Computed values

YZrCu6 (space group Pmm2) by r2SCAN => Im ε_inter at ħω = 0.5 eV 88, Im ε_inter at ħω = 0.75 eV 52, Im ε_inter at ħω = 1 eV 36, Im ε_inter at ħω = 1.25 eV 24, Im ε_inter at ħω = 1.5 eV 19, Im ε_inter at ħω = 2 eV 15
PdTe2Se4 (space group Cmmm) by r2SCAN+rVV10 => average QTAIM charge of Pd 0.31 e, average QTAIM charge of Te 0.44 e, average QTAIM charge of Se -0.30 e
TaLi5O5 (space group C2/m), Li self-interstitial by r2SCAN with HSE06 band edges (remark: further charges may be stable) => emission bandwidth at room temperature for hole capture by a center of charge 0 0.63 eV
AgGaSe2O8 (space group C2/m) by r2SCAN => Ag RMS displacement per axis at 298 K 0.159 Å, Ga RMS displacement per axis at 298 K 0.091 Å, Se RMS displacement per axis at 298 K 0.088 Å, O RMS displacement per axis at 298 K 0.126 Å
NbIBrCl2 (space group Immm) by r2SCAN+rVV10 => zz component of the Cl electric-field-gradient tensor in its principal axis system 4.18 ×10²¹ V/m², η of the EFG at Cl 0.22, abs(C_Q) for Cl 8.25 MHz, highest-frequency Cl NQR line 4.16 MHz
TlCaSeBr (space group R3m) by r2SCAN+rVV10 => frequency of the lowest Γ-point optical mode (negative values denote imaginary frequencies) 52.51 cm⁻¹
Pt2Ge3 (space group Pnma), S interstitial defect by r2SCAN (remark: with the framework broken) => S–host binding energy for a single guest atom -1.31 eV
ordered Cd0.5Zn0.5SnAs2 (space group I-4), external pressure of 6 GPa by r2SCAN => a 5.826 Å, lattice constant c 11.61 Å, density 6.026 g/cm3, mean nearest-neighbour (NN) spacing 2.461 Å, shortest Sn nearest-neighbour distance 2.555 Å, d_max from Sn to its first coordination shell 2.569 Å
ordered Hg0.2Zn0.8Te (space group Imm2) by r2SCAN => theoretical E_g^dir 1.132 eV
Cu4Ca3 (space group Cmcm) by r2SCAN => 44 component of the elastic stiffness tensor in Voigt notation 20.7 GPa, 55 component of the elastic stiffness tensor in Voigt notation 31.4 GPa, 66 component of the elastic stiffness tensor in Voigt notation 21.3 GPa
Al2CdTe2Se2 (space group P1) by r2SCAN+rVV10 shifted to the HSE06 gap => principal refractive index at 589 nm (26° from a) 2.72, index of refraction at 589 nm along a principal axis tilted 51° from b 2.74, index of refraction at 589 nm along a principal axis tilted 39° from b 2.78
Fe5Mn5Si6 (0 0 1) (space group Amm2) by r2SCAN => surface energy per unit area 2.02 J m⁻²
SrIn2S4 (strontium indium sulfide) (space group Fddd) by r2SCAN+rVV10 and r2SCAN => electron Fröhlich parameter α_e 1.02, polaronic binding energy of a conduction electron 34 meV, polaron mass for electrons 0.34 m_0, mean LO phonon frequency ω_LO 33 meV
YHOS (0 1 0) (space group P21/m), t_film = 3.9 Å by PBEsol => surface electron affinity (EA) 2.19 eV
Ni3Ti2 (space group Cmcm) by r2SCAN-L (remark: doubtful: it includes the strain energy of another functional's geometry) => ΔE_f -0.41 eV/atom
PaGdBa2O6 (space group C2/m) by r2SCAN => number of electrons in occupied 5p states per Ba atom 5.9, centroid of the occupied Ba 5p PDOS (E_VBM = 0) -11.07 eV, number of electrons in occupied 5d states per Gd atom 1.3, centroid of the occupied Gd 5d PDOS (E_VBM = 0) -2.37 eV, number of electrons in occupied 4f states per Gd atom 7.1, centroid of the occupied Gd 4f PDOS (E_VBM = 0) -2.09 eV
Pt7Sb (space group Fm-3m) by rev-vdW-DF2 => density 19.21 g/cm3, signed distance to the hull of all other phases (positive above) 17 meV per atom, DOS(E_F) 1.27 per eV per atom
C4H12P10S8 (space group P-1) by r2SCAN+D3(BJ) => bulk modulus B 15 GPa
In0.14Ge0.4Se0.46 glass by r2SCAN+rVV10 (remark: a learned potential made the glass) => density 5.191 g/cm3, tensile modulus 39.147 GPa, mean number of nearest neighbours 3.260, average nearest-neighbor bond length 2.572 Å, energy of formation ΔE_f -0.214 eV/atom
Cu3RhHf4 (space group Pmmm) by r2SCAN => cell volume per atom 16.8 Å3/atom
CdF2·2H2O (space group I-4m2), scheme: MBD-FI, parts: layers by HSE06+MBD-FI (on r2SCAN+D4's structures) => HSE06+MBD-FI exfoliation energy 94.0 meV Å⁻²
C11H15NO7S2V (space group P-1) by r2SCAN+rVV10 => ΔE_f -0.52 eV/atom
MnCoRhSi (space group F-43m) by r2SCAN => ΔE_f -0.60 eV/atom
Nb2V4Co3N3 (space group C2/c) by r2SCAN => number of electrons in occupied 4d states per Nb atom 4.1, band center ε_4d − E_F of occupied Nb states -2.69 eV, number of electrons in occupied 3d states per V atom 3.7, band center ε_3d − E_F of occupied V states -2.84 eV, number of electrons in occupied 3d states per Co atom 7.7, band center ε_3d − E_F of occupied Co states -2.67 eV
Pb (space group I4/mmm) by PBEsol => elastic stiffness coefficient c44 15.94 GPa
Ta9Rh2S6 (space group P-62m) by r2SCAN => theoretical energy gap including spin-orbit interaction 0.00 eV
Ca2GeN2 (space group Cmce) by r2SCAN => Im ε_inter at ħω = 3 eV 2.5, Im ε_inter at ħω = 5 eV 6.1
Ag2CdSnTe3S (space group Cm) by r2SCAN+rVV10 => density 5.83 g/cm3, signed distance to the hull of all other phases (positive above) 53 meV per atom, cohesive energy (E_coh) 2.98 eV/atom
Ga5Mg (space group P-62m) by r2SCAN => cell volume per atom 18.2 Å3/atom
GeS2 (space group I-42d), at 4 GPa by r2SCAN => cell volume per atom 21.0 Å3/atom; vs lab value: GeS2 (I-42d) at ambient pressure: volume = 22.88 Å³/atom (diffraction)
orthorhombic nickel germanide (space group Pnma), neutral Ge monovacancy, Ge-rich by r2SCAN => ΔE_f 1.76 eV
Li2AgNpCl8 (space group P-1) by HSE06 => theoretical direct band gap 1.77 eV